Computed values

Measurements on ZrO2 (P21/c) find a volume of 11.88 Å³/atom (diffraction). rutile-type zirconia (P42/mnm) was studied in r²SCAN, where its volume per atom equals 12.9 Å³ per atom.
CuInGa4Te8 (P-42m) was studied in r2SCAN+rVV10, where its copper electric field gradient (Vzz) equals -1.17 ×10²¹ V/m², its quadrupole asymmetry parameter for copper equals 0.00, its size of the Cu NMR quadrupolar coupling CQ equals 6.20 MHz, its Cu NQR frequency ν_NQR (highest line) equals 3.10 MHz, its indium electric field gradient (Vzz) equals -0.87 ×10²¹ V/m² and its quadrupole asymmetry parameter for indium equals 0.00.
MoGa (R-3m) was studied in MACE-MPA-0 (machine-learned potential), where its volume per atom equals 15.5 Å³ per atom.
Within r2SCAN with HSE06 band edges, Mn on the Nb site (Mn_Nb) in barium aluminum niobate (Ba2AlNbO6) (Fm-3m) is found to have a full width at half maximum of the emission band at 300 K for hole capture at charge -2 of 0.67 eV.
Within r²SCAN, V10CuAg (C2/m) is found to have a mass density of 7.018 g/cc, an average nearest-neighbor distance ⟨dNN⟩ of 2.477 Å, a lattice parameter a of 8.762 Å, a length of lattice vector b of 6.051 Å, a lattice parameter c of 6.459 Å and a β angle of the conventional unit cell of 109.8 °.
AgZn8Ga2 (C2/m) was studied in r²SCAN, where its 400–700 nm absorption cross section per volume of a sphere in water in the small-particle limit equals 5.4 μm²/μm³ and its 700–1350 nm absorption cross section per volume of a sphere in water in the small-particle limit equals 1.9 μm²/μm³.
Within r²SCAN, Sc2Zn3Ga3 (Pmmm) is found to have a resistivity–mean free path product along the worst axis of 13.5 ×10⁻¹⁶ Ω m².
bismuth nickelate (BiNiO3) (R3) (temp. 600 K) was studied in r2SCAN+U, where its lattice thermal conductivity along the a axis within a single 100 nm grain equals 2.1 W/mK, its single-grain lattice thermal conductivity κl (b axis, 100 nm grain) equals 2.1 W/mK and its single-grain lattice thermal conductivity κl (c axis, 100 nm grain) equals 1.9 W/mK.
CsBe2NpCl8 (R-3) was studied in r2SCAN+rVV10, where its conduction-band density-of-states effective mass equals 22 m_0, its effective conduction band density of states (300 K) equals 2.6e+21 cm⁻³, its E(next same-spin CB) − E(lowest CB) equals 0.12 eV, its E_CBM(opposite spin) − E_CBM equals 0.80 eV, its DOS effective mass m*_DOS (holes) equals 19 m_0 and its NV (300 K) equals 2.1e+21 cm⁻³.
Within HSE06, K2NiF4-type calcium orthogermanate is found to have a calculated energy band gap of 5.09 eV.
Within r²SCAN, Na2Au2Se3S (Amm2) is found to have a lowest zone-centre optic mode frequency (negative when imaginary) of -28.48 cm-1.
full-Heusler Ni2ZrSn was studied in r²SCAN, where its absorptive part of the interband relative permittivity at 0.5 eV equals 19, its absorptive part of the interband relative permittivity at 0.75 eV equals 24, its absorptive part of the interband relative permittivity at 1 eV equals 23, its absorptive part of the interband relative permittivity at 1.25 eV equals 17, its absorptive part of the interband relative permittivity at 1.5 eV equals 14 and its absorptive part of the interband relative permittivity at 2 eV equals 14.
Within r2SCAN+U+rVV10 shifted to the HSE06 gap, VCl2F (C2/m) is found to have a calculated optical absorption onset relative to Eg of 0.00 eV, a direct absorption edge (α = 10 μm⁻¹) of 2.75 eV, a coefficient of direct absorption for 589 nm light of 0.00 per μm and an ideal PCE at 0.5 μm absorber thickness (direct transitions only) of 6.0 %.
Within r2SCAN+rVV10, Na3Sr2NbSe6 (C2/m) is found to have a size of the Nb NMR quadrupolar coupling CQ of 25.5 MHz and a Nb NQR frequency ν_NQR (highest line) of 4.18 MHz.
Within HSE06, Mg on Ti's site next to interstitial H in anatase TiO2 (I41/amd) (remark: the host may rearrange around Mg_Ti–H_i(+2); the host may rearrange around Mg_Ti(+2)) is found to have a binding energy (isolated defects minus complex) for Fermi level at the host's own trapped hole's level of 0.11 eV.
Within r²SCAN, Sc3RuIn3Si2 (P-62m) is found to have a scandium electric field gradient (Vzz) of -1.92 ×10²¹ V/m², a quadrupole asymmetry parameter for scandium of 0.58, a size of the Sc NMR quadrupolar coupling CQ of 10.2 MHz, a Sc NQR frequency ν_NQR (highest line) of 2.11 MHz, a ruthenium electric field gradient (Vzz) of 4.56 ×10²¹ V/m² and a quadrupole asymmetry parameter for ruthenium of 0.00.
Within r²SCAN, SrMg2Zn2Sn2 (R-3m) is found to have an unscreened free-carrier plasma energy ħω_p of 3.37 eV, a smallest eigenvalue of the unscreened plasma frequency tensor of 2.54 eV, a lowest bulk plasmon energy of 11.71 eV, an onset of interband transitions of 0.38 eV, a solar-weighted absorptance of an optically thick sample of 43 % and a visible transmittance T_vis at a film thickness of 10 nm of 13 %.
Within r2SCAN+rVV10 with HSE06 band edges, Ba on the Au site (Ba_Au) in K2AuP (Cmcm) (growth conditions most conducive to defect formation) is found to have a defect formation energy of the +1 charge state for EF at the valence band edge of 1.04 eV, a defect formation energy of the 0 charge state for EF at the valence band edge of 2.48 eV and a defect formation energy of the -1 charge state for EF at the valence band edge of 4.55 eV.
Sr2Ag2Zn15 (R-3m) was studied in r²SCAN, where its average Bader charge of Sr equals 1.32 e, its average Bader charge of Ag equals -0.33 e and its average Bader charge of Zn equals -0.13 e.
Ge3Bi2Se2Te4 (R3m) was studied in LDA, where its near-Fermi-level density of states (DOS, window half-width ≈ 0.4 eV) equals 0.225 states/eV per atom.
Within MACE-MPA-0 (machine-learned potential), Mg2Cd3SeTe4 (R3m) is found to have a lowest zone-centre optic mode frequency (negative when imaginary) of 20.88 cm-1.
Within r2SCAN+rVV10, K3Y2NpTe6 (C2/m) is found to have a tellurium 5s occupation number per atom of 1.7, a Te 5s-band center vs. VBM (occupied states) of -10.60 eV, a tellurium 5p occupation number per atom of 4.8 and a Te 5p-band center vs. VBM (occupied states) of -2.19 eV.
Na3Bi (P-3c1) was studied in r2SCAN+rVV10 shifted to the HSE06 gap, where its refractive index at 589 nm (E ⊥ c) equals 3.85 and its RI at 589 nm (along c) equals 4.59.
A (101)-oriented surface of Ca2FeNi3Ge4 (P-4m2) (terminated by a half layer of Ca over NiGe and, on the other side, terminated by a half layer of Ca over FeGe) was studied in r²SCAN, where its average surface energy equals 1.25 J/m² and its tensile surface stress averaged over both faces and all in-plane directions equals 0.7 N/m.